The first electron affinity of nitrogen is not positive, as its atom forms no stable anion.

Helium has no positive first electron affinity: its atomic anion is unbound.

Thorium's first electron affinity is 0.61 eV.

For yttrium, the first electron affinity is 0.31 eV.